Simulation summary

When BiTiS₂ (space group No. 13) is calculated with DFT-r2SCAN, the DOS(E_F) (with SOC) is 0.55 per eV per atom.

When MnPuI6 (space group P-31m) is calculated with r²SCAN+U+rVV10, the energy above the hull (EAH) is 40 meV per atom, the mass density is 5.45 g/cm³ and the formation energy with SOC is -0.988 eV/atom.

We ran r²SCAN+U on CeAm2TaO6 (space group P21/c) and found that its mean Bader effective charge Q_B of Ce is 2.01 e, its mean Bader effective charge Q_B of Am is 1.63 e, its mean Bader effective charge Q_B of Ta is 2.94 e and its mean Bader effective charge Q_B of O is -1.37 e.

We ran MACE-MPA-0+D3(BJ) (machine-learned potential) on Rb₄AuI₂Cl (space group No. 10) and found that its V/N is 42 Å3/atom.

We ran DFT-r2SCAN on Gd₂(CO₃)₃ (space group No. 199) and found that its V/N is 14 Å3/atom.

When Ag₂CuCdCl₆ (space group No. 1) is calculated with DFT-r2SCAN, the electron DOS mass m_de is 10 m_0, the N_c at 300 K is 8e+20 cm^-3, the energy of the next same-spin conduction band above the lowest conduction band is 1.99 eV, the hole mass is 15 m_0, the effective hole mass for density of states calculations is 12 m_0 and the effective density of states for holes at T = 300 K is 1.1e+21 cm^-3.

When ZrTa₂Se₆ (space group No. 12) is calculated with r²SCAN+rVV10, the ⟨V_Bader⟩(Zr) is 13.1 Å^3, the ⟨V_Bader⟩(Ta) is 13.7 Å^3 and the ⟨V_Bader⟩(Se) is 28.0 Å^3.

We ran DFT-HSE06 on InB₄NAs₄ (space group No. 160) (-2.4% biaxial strain parallel to (101̄0)) and found that its theoretical band gap E_g is 1.0 eV.

When BaTe₂O₆ (space group No. 63) (300 K) is calculated with DFT-r2SCAN, the median group velocity of heat-carrying phonons along the direction of highest thermal conductivity is 1.7 km/s and the median τ of heat-carrying phonons along the κ_max direction is 1.4 ps.

We ran rVV10 on ZnNi₅ (space group No. 65) and found that its D(E) averaged from about 0.2 eV below to about 0.2 eV above E_F is 1.254 states/eV per atom, its electron spin polarization in an energy window around E_F is -60.44 %, its largest atomic spin magnetic moment is 0.456 μB, its MAE per atom (> 0 for easy axis) is -0.006 meV per atom, its magnetocrystalline anisotropy energy density (positive for an easy axis) is -0.086 MJ/m³ and its M_orb for the most magnetic atomic species is 0.036 μB.

We ran DFT-HSE06 on hexagonal samarium trihydride (space group No. 165) and found that its undoped Seebeck coefficient at 300 K in the density-of-states scattering model is 254 uV/K, its undoped Seebeck coefficient at 600 K in the density-of-states scattering model is 146 uV/K and its undoped Seebeck coefficient at 900 K in the density-of-states scattering model is 107 uV/K.

When Pb(AsF₆)F (space group No. 2) is calculated with r²SCAN+rVV10, the V/N is 13 Å3/atom. Experiment gives it a volume of 13.17 Å³/atom (diffraction).

When Ag₇P (space group No. 225) is calculated with PET-MAD-S 1.6 (machine-learned potential), the polycrystalline shear modulus in the Voigt-Reuss-Hill approximation is 26.27 GPa, the isotropic Young's modulus in the Voigt–Reuss–Hill (VRH) scheme is 71.61 GPa, the elastic stiffness constant C11 is 105.7 GPa, the elastic stiffness constant C12 is 77.67 GPa, the elastic stiffness constant C44 is 39.98 GPa and the polycrystalline Poisson's ratio ν (Hill average) is 0.363.

When a C vacancy (VC) in LiB₁₃C₂ (space group No. 74) is calculated with r²SCAN with HSE06 band edges, the zero-phonon line energy E_ZPL for capture of a hole by the defect with charge -2 is 1.98 eV, the lattice relaxation energy for hole capture by the -2 charge state is 0.59 eV, the mean energy of the phonons coupled to hole capture by a centre of charge -2 is 81 meV, the lower bound on the Huang–Rhys factor S for hole capture in charge state -2 is 7.3 and the PL peak position for radiative hole capture by the -2 charge state is 1.39 eV.

We ran DFT (LDA) on the (110) surface of SrZrPd2 (space group P4/mmm) (4.8 Å film) and found that its workfunction is 2.4 eV.

We ran DFT-r2SCAN on HfCo4Ir (space group F-43m) and found that its g(E_F) is 0.72 per eV per atom.

We ran PBEsol+D3(BJ) on Ba₃As₂S₈ (space group No. 164) and found that its V/N is 25 Å3/atom.

We ran r²SCAN+rVV10 on Fr₂LiTmAt₆ (space group No. 225) and found that its energy spacing of the two uppermost valence bands is 0.00 eV.

We ran DFT-r2SCAN on ScAuGe (space group Pnma) and found that its ⟨V_Bader⟩(Sc) is 11.5 Å^3, its ⟨V_Bader⟩(Au) is 23.0 Å^3 and its ⟨V_Bader⟩(Ge) is 20.1 Å^3.

When electrons in the conduction band of BiInAl₂S₆ (space group No. 15) is calculated with HSE06 with spin–orbit coupling, the S (900 K, doping 1e+18 cm⁻³) is -679 uV/K, the S (900 K, doping 1e+19 cm⁻³) is -481 uV/K, the S (900 K, doping 1e+20 cm⁻³) is -285 uV/K and the S (900 K, doping 1e+21 cm⁻³) is -103 uV/K.

We ran r²SCAN+rVV10 shifted to the HSE06 gap on C₁₄H₁₄ClN₃O (space group No. 2) and found that its lowest photon energy with direct absorption coefficient α_dir ≥ 1 μm⁻¹ is 4.61 eV, its theoretical absorption threshold measured from the band-gap energy is 0.13 eV, its lowest photon energy with direct absorption coefficient α_dir ≥ 10 μm⁻¹ is 4.72 eV, its direct contribution to the absorption coefficient at 589 nm is 0.00 per μm and its maximum theoretical PV efficiency for a 0.5-micrometer-thick absorber (direct absorption only) is 0.0 %.

We ran DFT-r2SCAN on Ta₂Nb₃Ru (space group No. 65) and found that its shear modulus G is 79.4 GPa, its E-modulus is 212 GPa, its transverse contraction ratio is 0.33, its mass density is 12 g/cm³, its bulk modulus of elasticity is 210 GPa and its universal elastic anisotropy (A_U) is 0.06.

We ran DFT-HSE06 on Sr₂InAlS₅ (space group No. 36) and found that its theoretical band gap E_g is 3.0 eV.

We ran r²SCAN+rVV10 on Cd₂Sn₂Sb₃As (space group No. 5) and found that its elastic constant C46 is 0.0 GPa.